Calculated properties

* K₃NpO₄(OH)₂·2H₂O(010) (No. 14), H-terminated, with KO beneath: r²SCAN H surface-atom displacement along the outward normal, referenced to the slab center 0.08 Å
* HfPdPtAl (F-43m): LDA density of states N(E) averaged over approximately E_F ± 0.2 eV 0.537 states/eV per atom, ⟨v_F⟩ 5.032 10⁵ m/s
* calcium lanthanum telluride CaLaTe₂ (No. 194): r2SCAN+rVV10 La NQCC (absolute value) 4.95 MHz, maximum lanthanum nuclear quadrupole resonance (NQR) frequency 1.06 MHz, principal EFG component V_zz at the Te site 0.73 ×10²¹ V/m², η of the EFG at Te 0.00
* sulvanite Cu₃NbS₄, V_S: r2SCAN with HSE06 band edges (remark: further charges may be stable) no-phonon line energy for electron trapping by the defect in charge state +1 1.36 eV, E_rel (e⁻ capture at q = +1) 0.35 eV, average phonon energy for electron capture in charge state +1 14 meV, peak emission energy E_em for electron capture at charge +1 (if radiative) 1.01 eV
* potassium thallium indium iodide K₂TlInI₄ (No. 10): r2SCAN+rVV10 shifted to the HSE06 gap E_onset (direct absorption, α = 1/μm) 3.48 eV, calculated onset energy in excess of the band gap E_g 0.21 eV, E_onset (direct absorption, α = 10/μm) 4.02 eV, absorption coefficient at 589 nm from direct transitions 0.00 per μm, ideal solar cell efficiency for a 0.5 μm thick absorber with direct absorption only 1.5 %
* C₁₁H₁₄N₄O₅ (No. 2): r2SCAN+rVV10 hole effective mass at 3° from the b axis 3.8 m_0, hole effective mass m_h* at 5° from the (001) normal 12 m_0, hole effective mass at 11 degrees from the direction perpendicular to the bc plane 24 m_0
* B2 K2 O6 Zr1 (No. 166), holes: r2SCAN with spin–orbit coupling Seebeck coefficient S at T = 300 K and doping concentration 1e+18 cm⁻³ 623 uV/K, Seebeck coefficient S at T = 300 K and doping concentration 1e+19 cm⁻³ 426 uV/K, Seebeck coefficient S at T = 300 K and doping concentration 1e+20 cm⁻³ 231 uV/K, Seebeck coefficient S at T = 300 K and doping concentration 1e+21 cm⁻³ 61 uV/K
* lanthanum silver molybdenum oxide LaAgMo₂O₈ (No. 82), T = 600 K: r²SCAN frequency below which phonons contribute 50% of κ_L in 100 nm grains 52 cm^-1, frequency below which phonons contribute 90% of κ_L in 100 nm grains 375 cm^-1
* TbCu₄Ag intermetallic (No. 216), (111) facet, Ag-terminated, with Cu beneath: r²SCAN workfunction 4.36 eV
* CaLaGe (P-62m): r²SCAN principal EFG component V_zz at the Ca site 1.68 ×10²¹ V/m², η of the EFG at Ca 0.29, Ca NQCC (absolute value) 1.66 MHz, maximum calcium nuclear quadrupole resonance (NQR) frequency 0.353 MHz, principal EFG component V_zz at the La site 8.43 ×10²¹ V/m², η of the EFG at La 0.08
* WSe2 (P63/mmc): HSE06+D3 calculated lowest direct bandgap 2.12 eV, bandgap calculated with spin–orbit coupling (SOC) 1.13 eV, mass per unit volume 10.00 g/cm3, energy above the lowest-energy combination of other phases -637 meV per atom [experiment: smallest direct gap = 1.69 eV (0 K, reflectance of the A exciton), band gap = 1.2 eV (2H, bulk, indirect), density = 9.2 g/cm³ (hexagonal, 298 K)]
* protactinium uranium oxide Pa₃UO₈ (No. 166): r²SCAN magnetic moment per atom 0.42 μ_B/atom
* C6 In4 Te5 (No. 143): r2SCAN+rVV10 magnetic moment per atom 0.00 μ_B/atom
* TiW₄ intermetallic (No. 12), (510) facet: r²SCAN workfunction 4.74 eV
* melt-quenched amorphous Ge₃₃.₃₃O₆₆.₆₇, Sb_Ge: HSE (remark: this method missed its lab check; a learned potential made the glass) std. dev. over sites, vertical level vs. VBM, +1 → 0 0.18 eV, std. dev. over sites, vertical level vs. VBM, 0 → +1 0.34 eV, std. dev. over sites, vertical level vs. VBM, 0 → -1 0.13 eV, std. dev. over sites, vertical level vs. VBM, -1 → 0 0.43 eV
* RbScInTe3 (P21/m): r2SCAN+rVV10 electronic density of states at the Fermi level N(E_F) 0.34 per eV per atom
* chalcopyrite MgSiP2 (I-42d): r²SCAN κ_L along a at 300 K (BTE, r2SCAN) 26.62 W/m-K, lattice thermal conductivity along the b axis at 300 K (BTE, r2SCAN) 26.62 W/m-K, κ_ph ∥ c (300 K, BTE, r2SCAN) 26.02 W/m-K, mean free path above which phonons carry half of the heat at 300 K (Boltzmann transport, r²SCAN) 200.2 nm, lattice contribution to the thermal conductivity at 300 K (directional average, single isotope per element, r2SCAN + BTE) 27.04 W/m-K, proportion of heat-carrying phonon scattering due to four-phonon interactions in an r2SCAN BTE calculation at 300 K 6.5 %
* Zn3WN4 (Pmn21), interstitial H: HSE E(+/-) - E_VBM 2.69 eV, E_CBM - E(+/-) 1.16 eV
* Ge1 Si5 V1 W2(010) (No. 42), 20.4 Å thick layer: r2SCAN+rVV10 workfunction 4.38 eV
* Ba4Cu2Sc2O9 (Fmmm): HSE optical dielectric constant 4.31, refractive index 2.08, birefringence 0.184, optical reflectivity at photon energies below E_g 0.122, high-frequency polarizability α_∞ 34.1 Å³ per formula unit
* Na5CoO2Se (P4/mmm): r2SCAN with spin–orbit coupling local orbital moment on Co for spin quantisation along the c axis 0.011 Bohr magnetons, orbital magnetic moment of cobalt with spins along the a axis 0.070 Bohr magnetons
* strontium bismuth niobium oxide Sr₂BiNbO₆ (No. 12): GGA-PBEsol reciprocal of the direction-averaged inverse hole effective mass 0.457 m_0, modulus of rigidity (Hill average) 50.90 GPa, Hill Young's modulus E_H 135.6 GPa, isotropic Poisson ratio (VRH) 0.332, polycrystalline longitudinal elastic wave velocity v_l 5.577 km s⁻¹
* Mo₀.₂₅W₀.₇₅S₂/PtSSe vdW heterojunction: r2SCAN+rVV10 adhesion energy 16.04 meV Å⁻², van der Waals gap 3.438 Å, interface dipole 0.034 eV
* Br1 Cl2 Cs3 (No. 164): HSE heat of formation -2.04 eV per atom